Calculated properties

* MgZn₃O₄ [Cm]: HSE06 hybrid DFT calculated Eg^dir 3.06 eV, volumetric mass density 4.96 g/cm³, decomposition energy (negative if stable) 19 meV/atom [experiment: MgZn3O4 (alloy, P63mc): band gap = 3.83 eV (film, optical absorption)]